DFT results

According to r2SCAN meta-GGA, Cs2AgSbCl6 double perovskite (space group Fm-3m) has an ε_elec from r2SCAN of 4.22.
At the r2SCAN meta-GGA level, CaAl2SiO6 (space group C2) shows an ε_elec from r2SCAN of 2.98.
At the r2SCAN+U, with Eu²⁺ and U = 5 eV level, barite-type europous sulfate shows a bottom of the unoccupied 4f states (r2SCAN+U) of 13.4 eV and an uppermost filled 4f level position calculated with r2SCAN + Hubbard U of 2.4 eV.
According to DFT (PBE), Al2Cu (110) (space group Immm) (4.5 Å film) has an average nearest-neighbor distance ⟨dNN⟩ of 2.694 Å, a film thickness measured between the outermost atomic centers of 2.430 Å and a minimum nearest-neighbour distance of 2.694 Å.
According to DFT (PBEsol), zinc-blende ZnSe (space group F-43m) has a modulus of rigidity (Hill average) of 28.73 GPa, a Hill-averaged Young's modulus of 75.31 GPa, a single-crystal elastic constant C11 of 90.03 GPa, a single-crystal elastic constant C12 of 54.46 GPa, a single-crystal elastic constant C44 of 39.62 GPa and a Poisson's ratio from the Hill-averaged bulk and shear moduli of 0.311. As measured, it has a shear modulus of 29.1 GPa, a Young's modulus of 66 GPa (single crystal), a C11 of 89.5 GPa (zinc blende), a C12 of 48.8 GPa (298 K), a C44 of 40.6 GPa (298 K) and a Poisson's ratio of 0.28 (zinc blende).
At the DFT (PBEsol) level, Hf2Pd (space group I4/mmm) shows a lattice constant a of 3.259 Å, a unit-cell parameter c of 10.63 Å, a density of 13.63 g/cc, an average nearest-neighbor distance ⟨dNN⟩ of 2.851 Å, a minimum first-shell distance around Pd of 2.851 Å and a distance from palladium to the furthest atom in its first coordination sphere of 2.851 Å. In the lab, it shows a = 3.251, c = 11.061 Å (X-ray powder diffraction).
At the r2SCAN meta-GGA level, Zn3In2 (space group R-3m) shows a c-axis resistivity–mean free path product of 11.45 10⁻¹⁶ Ω m².
At the PET-MAD-S 1.6 (machine-learned potential) level, boron nitride (BN) (space group F-43m) (at 4 GPa) shows an atomic volume of 5.8 Å3/atom. In experiments on BN (F-43m) at ambient pressure, the volume is 5.91 Å³/atom (diffraction).
According to HSE06@PBE, delta-lithium metaaluminate has a theoretical direct gap Eg,dir of 8.365 eV.
According to DFT (PBE), In4NPAs2 (space group P1) has a theoretical E_gap of 0.00 eV.
According to r2SCAN meta-GGA, Sc3CoPd2Al3 (space group P-62m) has a density of 5.34 g/cc, a cohesive energy (E_coh) of 4.71 eV/atom and a DOS at the Fermi level of 0.69 per eV per atom.
According to r2SCAN+rVV10, CaLa2Te4 (space group I-42d) has a highest hole effective mass in any crystal direction of 2.53 m_e, a vertical energy spacing from the valence band edge to the next band below of 0.00 eV, a minimum energy separation to the next conduction band for states near the CBM of 0.05 eV and a minimum VB1–VB2 splitting over states near the VBM of 0.00 eV.
According to revPBE, SrAlSiH (space group P3m1) has a theoretical E_gap of 0.55 eV. When it is measured, the band gap is 0.63 eV (powder, optical absorption).
At the r2SCAN meta-GGA level, AcVO4 (space group I41/amd) shows a density of 5.79 g/cc and a cohesive energy (E_coh) of 6.55 eV/atom.
According to DD-RSH-CAM with spin-orbit coupling, Cs2CaBr4 (space group I4/mmm) has a theoretical DD-RSH-CAM minimum direct gap minus fundamental gap of 0.03 eV.
At the r2SCAN+rVV10 level, barium zinc divanadate (BaZnV2O7) (space group P21/c) shows an atomic volume of 13.8 Å3/atom.